- BaGa2H2 (P-3m1, Z = 1, diffraction): unit cell volume (lab-measured) 87.01 Å³, or 17.40 Å³ per atom
- H10C4O11 (Pnma, Z = 4, 297 K, diffraction): unit cell volume (lab-measured) 956.6 Å³, or 9.57 Å³ per atom
- RhSb3 (skutterudite, Im-3, 32 atoms per cell, 298 K): unit cell volume (lab-measured) 786.9 Å³, or 24.59 Å³ per atom
- Ag9Bi2O6 (Cmcm, Z = 8, diffraction): unit cell volume (lab-measured) 3616 Å³, or 26.59 Å³ per atom